Q: What does HSE06+D3 give for ScF3 (Pm-3m)?
A: The orientation-averaged shear modulus G is 44.2 GPa, the Young's modulus of a randomly oriented polycrystal is 116 GPa, the effective isotropic Poisson ratio is 0.307, the C11 is 262 GPa, the C12 is 18.8 GPa and the C13 is 18.8 GPa.

Q: What does DFT-HSE06 give for B31 NiSi?
A: The orientation-averaged shear modulus G is 94.6 GPa, the Young's modulus of a randomly oriented polycrystal is 242 GPa, the effective isotropic Poisson ratio is 0.282, the C11 is 300 GPa, the C12 is 178 GPa and the C13 is 94.5 GPa.
Experimentally, NiSi (Pnma) has a Young's modulus of 132 GPa (average for polycrystalline thin film).

Q: What does MS2 give for B2 NiAl (Pm-3m)?
A: The orientation-averaged shear modulus G is 73.8 GPa, the Young's modulus of a randomly oriented polycrystal is 195 GPa, the effective isotropic Poisson ratio is 0.317, the C11 is 219 GPa, the C12 is 156 GPa and the C13 is 156 GPa.
In experiments on NiAl (Pm-3m), the shear modulus is 76 GPa, the Young's modulus is 190 GPa, the Poisson's ratio is 0.313 (298 K), the C11 is 212 GPa and the C12 is 143 GPa (B2, single crystal, 298 K).

Task: estimate the RPBE result for GdAl2 (Fd-3m).
Answer: orientation-averaged shear modulus G 57.8 GPa, Young's modulus of a randomly oriented polycrystal 137 GPa, effective isotropic Poisson ratio 0.182, C11 154 GPa, C12 30.3 GPa and C13 30.3 GPa
When GdAl2 (Fd-3m) is measured, the C11 is 169.3 GPa (4 K, measured elastic constants) and the C12 is 34.92 GPa (4 K, measured elastic constants).